| compound | space group | case | functional | result | expt. |
|---|---|---|---|---|---|
| Ba2Ni2Ir | R-3m | - | r²SCAN+rVV10 | reflectance trough wavelength 490 nm; reflectance at the dip minimum 44 % | - |
| KCuTe | P63/mmc | - | r²SCAN | unit-cell parameter a 4.440 Å; cell parameter along the c axis 10.07 Å | a = 4.46 Å |
| La2ZrS5 | Pnma | - | HSE06+SOC | undoped Seebeck coefficient at 900 K in the density-of-states scattering model -130 μV/K | - |
| Ba2B4Se13 | P21/c | - | r²SCAN | Eg (r2SCAN, no SOC) 1.62 eV | - |
| VB2O4 | P21/c | - | r²SCAN+U | formation energy -2.49 eV/atom | - |
| Pb3HgSSe3 | Pm | at the lattice parameters of Cd3HgSSe3 | M06-HF | calculated energy gap 5.40 eV | - |
| BaYAgS3 | Cmcm | - | r²SCAN | electron density-of-states effective mass 0.78 m0; NC (300 K) 1.7e+19 cm^-3; energy difference between the first and second conduction bands 0.36 eV; hole effective mass 0.91 m0; valence band DOS mass 0.96 m0; effective density of states at the valence band edge at 300 K 2.4e+19 cm^-3 | - |
| Sc2MgTi | P4/mmm | - | r²SCAN | real relative permittivity (n² − k²) at 633 nm -4.0; imaginary part of the relative permittivity at 633 nm 20 | - |
| fcc Pt(111)/1:2 ordered perovskite Ba3MgNb2O9(0001) stack | - | - | r²SCAN+rVV10 | shortest distance across the interface 2.19 Å; interface dipole potential step ΔV 3.39 eV | - |
| type-II clathrate germanium | Fd-3m | Si_Ge, Wyckoff position 8a at (0.12, 0.12, 0.12), chemical potentials most favourable to the defect | r²SCAN with HSE06 band edges | E_form (EF at midgap) 0.03 eV | - |
| BeCN2 | I-4m2 | +3% biaxial strain in the (001) plane | TM | calculated energy gap 3.92 eV | - |
| ZrS3 (zirconium trisulfide) | Cmcm | - | HSE06 | calculated energy gap 1.82 eV | ZrS3 (P21/m): band gap 1.91 eV |